Computed values

Measurements on WTe2 (1T' monolayer, Pmn21) find a band gap of 0.06 eV (monolayer, film, ARPES). Calculations on 2H-tungsten(IV) telluride with GW (G₀W₀@r²SCAN) yield a theoretical VBM–CBM gap of 1.23 eV. Calculations on lanthanum dititanate (La2Ti2O7) (#12) with r2SCAN yield a magnetization M of 0.00 μ_B/atom. With r²SCAN+rVV10, we obtain for a film of Pd (111) [Fm-3m] on Ta2N (11-2-1) [P-31m] a work of interfacial separation of 4.57 J/m², a closest atomic contact across the interface of 2.45 angstrom and a contact potential difference of 1.04 eV. With r²SCAN with HSE06 band edges, we obtain for N on O's site in SrSnTeO6 (P312) an unpaired electron number in the q = +1 state of 2, an unpaired electron number in the q = 0 state of 1 and an unpaired electron number in the q = -1 state of 0.00. With r2SCAN, we obtain for HfTi2C (#65) an absorption cross section per particle volume (C_abs/V) for a small sphere immersed in water, 400 to 700 nm of 19 μm²/μm³ and an absorption cross section per particle volume (C_abs/V) for a small sphere immersed in water, 700 to 1350 nm of 5.3 μm²/μm³. With HSE06+SOC, we obtain for electrons as charge carriers in Y3AuO6 (#2) a Seebeck coefficient α for a doping density of 1e+18/cm³ at 600 K of -712 μV/K, a Seebeck coefficient α for a doping density of 1e+19/cm³ at 600 K of -514 μV/K, a Seebeck coefficient α for a doping density of 1e+20/cm³ at 600 K of -315 μV/K and a Seebeck coefficient α for a doping density of 1e+21/cm³ at 600 K of -122 μV/K. With r²SCAN+D3(BJ), we obtain for Zr2TaS5Te (#8) (+1% biaxial strain in (001), no Poisson relaxation) an average nearest-neighbour interatomic distance of 2.546 angstrom, a shortest Te–neighbor distance in the first coordination shell of 2.888 angstrom and a distance from Te to its farthest first-shell neighbor of 2.907 angstrom. Experimentally, Sr3Ga3TaSi2O14 (P321) has a volume of 13.15 Å³/atom (diffraction). Calculations on langasite-type strontium tantalum gallium silicate with r²SCANh yield a volume per atom of 13.1 Å3/atom. With HSE06, we obtain for GaAl4PSb4 (R3m) (remark: doubtful: it includes the strain energy of another functional's geometry) an E_f of -0.31 eV atom⁻¹. With r2SCAN, we obtain for LiSn (#10) a spectral width of the hyperbolic regime of 0.00 eV and an absorptive part ε_2 of the interband dielectric function averaged from 800 to 2500 nm of 44. With r²SCAN+SOC, we obtain for electrons as charge carriers in cubic zinc monosulfide a maximum power factor divided by relaxation time at room temperature of 1.8 ×10¹⁰ W/(m K² s), a maximum power factor divided by relaxation time at 600 K of 4.9 ×10¹⁰ W/(m K² s) and a maximum power factor divided by relaxation time at 900 K of 8.8 ×10¹⁰ W/(m K² s). Calculations on LaCo2GeP (I4mm) with PBEsol yield a majority-spin plasma energy of 2.8 eV, a majority-spin electronic density of states N_↑(E_F) of 0.34 per eV per atom, an electron-phonon coupling strength in the majority-spin channel of 0.46, a λ_tr (majority spin) of 0.45, a minority-spin plasma energy of 2.5 eV and a minority-spin density of states at the Fermi level of 0.24 per eV per atom. With r2SCAN, we obtain for a (102)-oriented surface of potassium hexafluoroniobate(V) (KNbF6) (#132) (F-terminated, with F and F beneath) a surface energy per unit area of 0.13 J/m². Calculations on TlV5Se8 (#8) with r2SCAN yield a magnetization M of 0.71 μ_B/atom. Calculations on K3Ac2PuO6 (C2/m) with r²SCAN+U yield a size of the spin moment per plutonium atom with spin-orbit interaction included of 4.28 Bohr magnetons. With r²SCAN+rVV10, we obtain for OsSbTe (#14) an E_f of -0.14 eV atom⁻¹.